Calculated properties

In experiments on unstrained Mo2B (I4/mcm), the Sommerfeld coefficient is 8.52 mJ/(mol K²). At the PBEsol+DMFT level, tetragonal Mo2B [I4/mcm] (+0.5% uniaxial strain along [001]) shows an electronic specific heat coefficient of 5.481 mJ/(mol K²).
At the r2SCAN level, the scandium tantalum gallium nitride Sc4Ta2Ga3N3 [#15] shows a hull distance of 114 meV atom⁻¹, an atomisation energy per atom of 5.80 eV/atom, a D(EF) of 0.23 per eV per atom, an unenhanced Sommerfeld coefficient γ of 6.5 mJ/(mol K²), a ρ of 7.34 g/cm^3 and a ΔEf with SOC of -1.220 eV/atom.
At the r2SCAN level, intermetallic WCo3Ni4 [#139] shows a hull distance of 90 meV atom⁻¹, an atomisation energy per atom of 5.05 eV/atom, a D(EF) of 0.71 per eV per atom, an unenhanced Sommerfeld coefficient γ of 13.44 mJ/(mol K²), a ρ of 11.05 g/cm^3 and a ΔEf with SOC of 0.047 eV/atom.
According to PBEsol+DMFT, intermetallic Pt7Ni2 [#162] has an electronic specific heat coefficient of 62.316 mJ/(mol K²).
According to PBEsol+DMFT, intermetallic Mo3Co [#223] has an electronic specific heat coefficient of 21.168 mJ/(mol K²).
At the PBEsol+DMFT level, intermetallic ScRhPt2 [#123] (-2% uniaxial strain parallel to [100]) shows an electronic specific heat coefficient of 8.024 mJ/(mol K²).
At the r2SCAN level, intermetallic Ta3Fe7NiPt [#156] shows a hull distance of 55 meV atom⁻¹, an atomisation energy per atom of 5.71 eV/atom, a D(EF) of 1.03 per eV per atom, an unenhanced Sommerfeld coefficient γ of 29.0 mJ/(mol K²), a ρ of 12.55 g/cm^3 and a ΔEf with SOC of -0.139 eV/atom.
At the r2SCAN level, half-Heusler VRuSb shows an isochoric molar heat capacity at 50 K of 15.6 J/(mol K), an isochoric molar heat capacity at 100 K of 41.4 J/(mol K), an isochoric molar heat capacity at 200 K of 63.3 J/(mol K), an isochoric molar heat capacity at 298 K of 69.3 J/(mol K), an isochoric molar heat capacity at 600 K of 73.5 J/(mol K) and an isochoric molar heat capacity at 1000 K of 74.4 J/(mol K).
According to r2SCAN, intermetallic La8RuAu5 [#82] has a hull distance of 56 meV atom⁻¹, an atomisation energy per atom of 4.60 eV/atom, a D(EF) of 1.08 per eV per atom, an unenhanced Sommerfeld coefficient γ of 35.7 mJ/(mol K²), a ρ of 9.03 g/cm^3 and a ΔEf with SOC of -0.703 eV/atom.
According to PBEsol+DMFT, the lanthanum nickel copper silicide La2NiCuSi4 [#38] (+2.4% (001) biaxial strain) has an electronic specific heat coefficient of 5.312 mJ/(mol K²).
According to PET-OMAD-S (machine-learned potential), TaCr [Pm-3m] has an orientation-averaged linear thermal expansion coefficient αL(300 K) of 8.148 ppm/K, a Grüneisen coefficient at a temperature of 300 K of 1.899, a Cp(300 K) of 47.12 J/(mol K) and an entropy at 298.15 K of 61.72 J/(mol K).
According to PBEsol+DMFT, ordered Hf0.5Ti0.5NiSi [#38] (+1.5% (001) biaxial strain) has an electronic specific heat coefficient of 4.707 mJ/(mol K²).
At the r2SCAN level, LaTa(PO4)2(SO4) [#9] shows an isochoric molar heat capacity at 50 K of 61 J/(mol K), an isochoric molar heat capacity at 100 K of 131 J/(mol K), an isochoric molar heat capacity at 200 K of 219 J/(mol K), an isochoric molar heat capacity at 298 K of 277 J/(mol K), an isochoric molar heat capacity at 600 K of 364 J/(mol K) and an isochoric molar heat capacity at 1000 K of 400 J/(mol K).
At the r2SCAN level, intermetallic Ti2MoRh9 [#123] shows a hull distance of 0.0 meV atom⁻¹, an atomisation energy per atom of 5.87 eV/atom, a D(EF) of 0.55 per eV per atom, an unenhanced Sommerfeld coefficient γ of 15.5 mJ/(mol K²) and a ρ of 11.07 g/cm^3.
Experiment gives GaN (P63mc) a standard entropy of 36.4 J/(mol K) (at 298 K, by low-temperature heat-capacity calorimetry). According to PBEsol, gallium nitride (GaN) has an entropy at 298.15 K of 32.96 J/(mol K).
According to r2SCAN, intermetallic Ca3Au2Ga7 [#166] has a hull distance of 106 meV atom⁻¹, an atomisation energy per atom of 3.24 eV/atom, a D(EF) of 0.35 per eV per atom, an unenhanced Sommerfeld coefficient γ of 9.8 mJ/(mol K²), a ρ of 7.06 g/cm^3 and a ΔEf with SOC of -0.496 eV/atom.